Simulation summary

formula & space group & system & theory & atomic volume [Å³ per atom] & expt. \\
\hline
PbTa3 & P4/mmm, no. 123 & - & PET-OMAD-S (machine-learned potential) & 19.1 & - \\
ordered Rb0.5K1.5N2F & Cm, no. 8 & at 5 GPa & PBEsol & 16.3 & - \\
CuAl2-type In2Ag & - & - & r2SCAN & 22.4 & volume 22.17 Å³/atom (diffraction) \\
Te2As2S & R-3m, no. 166 & - & r²SCAN+D4 & 25.7 & - \\